Simulation summary

compound & symmetry & case & method & remark & result & experiment \\
\hline
Ga4HgP4Se(0001) surface & No. 160 & terminated by a half-occupied layer of Hg, with Se beneath, from the bulk band edges & HSE & - & surface electron affinity 3.59 eV & - \\
SrTa2O6 & P4/mmm & - & r²SCAN & - & lowest optical phonon at the zone centre (negative if imaginary) 65.18 cm⁻¹; mean electronic relative permittivity 4.707; mean lattice thermal conductivity at 300 K 8.575 W/(m K); lattice thermal conductivity across the c axis at 300 K 9.956 W/(m K); mean lattice thermal conductivity at 300 K with a single isotope of each element 8.582 W/(m K); long-wavelength refractive index (mean over directions) 2.170 & - \\
Ca3MgSr2 & No. 65 & - & r²SCAN & - & permittivity at 633 nm (ε1) -8.3; permittivity at 633 nm (ε2) 4.4 & - \\
CuNd3S7Sn(11-20) surface & No. 173 & terminated by a half-occupied layer of Cu2Sn2S2, with 2 S beneath, from the bulk band edges & HSE & 4f levels left out & surface electron affinity 3.43 eV & - \\
HgZn3Se4 & Pmn21 & Fe on Zn's site, site 2a at 0 0.83 0.49 & r²SCAN+rVV10 with HSE06 band edges & further charges may be stable & zero phonon line (electron capture at charge +1) 0.98 eV; relaxation energy (electron capture at charge +1) 0.19 eV; mean phonon energy (electron capture at charge +1) 23 meV; lower bound on the Huang Rhys factor (electron capture at charge +1) 8.3; classical barrier to nonradiative capture (electron capture at charge +1) 0.83 eV; emission peak if radiative (electron capture at charge +1) 0.79 eV & - \\
MnRbSb & No. 129 & - & r²SCAN+rVV10 & - & mean electron mass 1.00 electron masses & - \\
NbNi3 & No. 223 & - & GGA-PBEsol & - & lowest optical phonon at the zone centre (negative if imaginary) 78.04 cm⁻¹ & - \\
Cl2Hg & No. 156 & - & r²SCAN+rVV10 & - & volume 25.4 Å³ per atom & Cl2Hg (Pnma): volume = 27.37 Å³/atom (diffraction) \\
KTlWS4 & P21/m & - & r²SCAN+rVV10 & - & field gradient Vzz (K) -1.44 ×10²¹ V/m²; field gradient's asymmetry (K) 0.59; quadrupole coupling size (K) 2.10 MHz; highest NQR line (K) 1.11 MHz; field gradient Vzz (Tl) 0.87 ×10²¹ V/m²; field gradient's asymmetry (Tl) 0.87 & - \\
C20H34N4O8 & No. 2 & - & r²SCAN+rVV10 & - & energy above hull 96 meV/atom; cohesive energy 4.59 eV/atom; density 1.45 g/cm³ & - \\
NbNi2Ru & No. 123 & - & r²SCAN & - & width of hyperbolic range 0.00 eV; mean interband ε2 from 800 to 2500 nm 47 & - \\
CuAlTe2(001) (I-42d) on a ZnSnSb2(100) (I-42d) substrate & - & - & r²SCAN+rVV10 & - & work of separation 1.42 J/m²; shortest distance across 2.53 Å; interface dipole 0.99 eV & - \\
Mg2MoN4Zn & No. 121 & calculated at 300 K & r²SCAN & - & frequency below which heat is carried in 100 nm grains (50%) 100 cm-1; frequency below which heat is carried in 100 nm grains (90%) 248 cm-1 & - \\
PoTeSe4 & P2/m & - & vdW-DF2 & - & volume 32.6 Å³ per atom & - \\
PtSi3Sr & No. 107 & - & PBEsol+SOC & - & electron phonon coupling lambda 0.42; three lowest branches share of lambda 23 %; superconducting temperature 0.57 K; superconducting temperature anisotropic 0.61 K; superconducting temperature by McMillan's formula 0.69 K; superconducting temperature by Allen and Dynes formula 0.71 K & - \\
O2Ta & No. 88 & - & HSE & - & electronic permittivity 7.71; refractive index 2.78; birefringence 0.227; reflectance below the gap 0.221; electronic polarisability 5.77 Å³ per formula unit & - \\